Simulation summary

crystal & space group & system & theory & result & experiment \\
\hline
calcium ferrite-type SrIn2O4 & - & -1.2% uniaxial deformation along [001] & DFT (PBEsol) & static dielectric constant 14.6 & unstrained SrIn2O4 (Pnma): static permittivity = 12.3 (polycrystal, 96.5% dense, microwave dielectric measurement) \\
Cu2GeSe3 & Cmc21 & -1% biaxial strain in the (010) plane & r2SCAN meta-GGA & calculated smallest direct gap 0.202 eV & unstrained Cu2GeSe3 (Imm2): band gap = 0.78 eV \\